Calculations on B2 MnNi in No. 221 with DFT (r2SCAN) yield a max. atomic moment of 3.78 μB, a saturation magnetization of 2.25 T, an absolute spin polarisation at the Fermi level of 40 % and an E(lowest non-FM order) − E(FM) of 139 meV per magnetic atom.
Calculations on InSn2SbO8 in No. 12 with DFT (r2SCAN) yield a mass density of 6.86 g cm⁻³, a decomposition energy ΔEd (compound minus competing phases) of 1 meV atom⁻¹ and a crystal binding energy relative to isolated atoms of 4.64 eV/atom.
With DFT (r2SCAN), we obtain for Sr2PdTiO6 in No. 194 a mass density of 5.72 g cm⁻³, a decomposition energy ΔEd (compound minus competing phases) of 4 meV atom⁻¹ and a crystal binding energy relative to isolated atoms of 5.48 eV/atom.
Calculations on HfGeTe4 in Cmc21 with DFT (PBE) yield a mass density of 6.58 g cm⁻³, a decomposition energy ΔEd (compound minus competing phases) of -7 meV atom⁻¹ and a crystal binding energy relative to isolated atoms of 3.76 eV/atom. As measured, it has a density of 7.35 g/cm³ (orthorhombic, 113 K, X-ray density).
Calculations on LiTl2MoF6 in Fm-3m with r²SCAN+U (remark: the magnetic order is undecided) yield a max. atomic moment of 1.76 μB, a saturation magnetization of 0.24 T and an E(lowest non-FM order) − E(FM) of 0.0 meV per magnetic atom.
With DFT (r2SCAN), we obtain for Na3SnIrO5 in No. 12 a mass density of 6.57 g cm⁻³, a decomposition energy ΔEd (compound minus competing phases) of 35 meV atom⁻¹ and a crystal binding energy relative to isolated atoms of 4.39 eV/atom.
Calculations on LiAlS2 in No. 122 with DFT (r2SCAN) yield a volume of 19.8 Å3/atom.
With DFT (PBEsol), we obtain for CaMg2Bi2 in No. 164 a bulk modulus of 38 GPa. Measurements on CaMg2Bi2 (P-3m1) find a bulk modulus of 37 GPa (synchrotron XRD in a diamond anvil cell).
Calculations on AgBiF7 in No. 74 with r²SCAN+rVV10 yield a max. atomic moment of 0.42 μB, a saturation magnetization of 0.00 T and an E(lowest non-FM order) − E(FM) of -49 meV per magnetic atom.
With r²SCAN+U, we obtain for FeTiSbO6 in No. 146 a G of 89.7 GPa and a tensile modulus of 226 GPa.
With DFT (PBE), we obtain for MnHg2 in No. 191 a mass density of 12.21 g cm⁻³, a decomposition energy ΔEd (compound minus competing phases) of 376 meV atom⁻¹, a crystal binding energy relative to isolated atoms of 1.04 eV/atom and a DOS(EF) of 0.65 per eV per atom.
Calculations on Li2MgBi in F-43m with DFT (r2SCAN) yield a magnetic moment of 0.20 μ_B/atom.